{"formula": "Zr3TaSi2 (zirconium tantalum silicide)", "sg": "Fmm2, No. 42", "xc": "DFT-r2SCAN", "V/N [A^3/atom]": 18}
{"formula": "MoxW1−xS2 (x = 0.744)", "sg": "R3m, No. 160", "case": "substitutionally disordered alloy", "xc": "r2SCAN+rVV10", "V/N [A^3/atom]": 18}
{"formula": "CsAg2AuS2", "sg": "C2/c", "xc": "DFT-PBEsol", "V/N [A^3/atom]": 30}
{"formula": "CuMg2GaS4 (copper magnesium gallium sulfide)", "sg": "I-42m, No. 121", "xc": "DFT-r2SCAN", "V/N [A^3/atom]": 21}
{"formula": "L12 Pt3Al", "case": "uniaxial strain ∥ [111]: -2.25%", "xc": "DFT (LDA)", "V/N [A^3/atom]": 14}
{"formula": "AuGa4Sb (gold gallium antimonide)", "sg": "R-3m, No. 166", "xc": "DFT-PBEsol", "V/N [A^3/atom]": 22}
{"formula": "KInSe2 (potassium indium selenide)", "sg": "C2/c, No. 15", "xc": "BEEF-vdW", "V/N [A^3/atom]": 34, "observed": "volume = 31.17 Å³/atom (diffraction)"}
{"formula": "intermetallic Ru4Cu", "sg": "Immm, No. 71", "case": "biaxial ε∥ = +2.4%, (001) plane", "xc": "DFT-PBEsol", "V/N [A^3/atom]": 13}
{"formula": "MoGeSi", "sg": "Cmmm, No. 65", "xc": "HISS+SOC", "V/N [A^3/atom]": 14}
{"formula": "Co6PtGe4", "sg": "P3m1", "case": "-3% biaxial strain in the (0001) plane", "xc": "DFT-r2SCAN", "remark": "doubtful", "V/N [A^3/atom]": 13}
{"formula": "Pb4Ta2O9 (lead tantalum oxide)", "sg": "P63/m, No. 176", "xc": "DFT-r2SCAN", "V/N [A^3/atom]": 16}
{"formula": "intermetallic Fe3Rh", "sg": "Pm-3m, No. 221", "xc": "rSCAN", "remark": "not the ground state", "V/N [A^3/atom]": 13}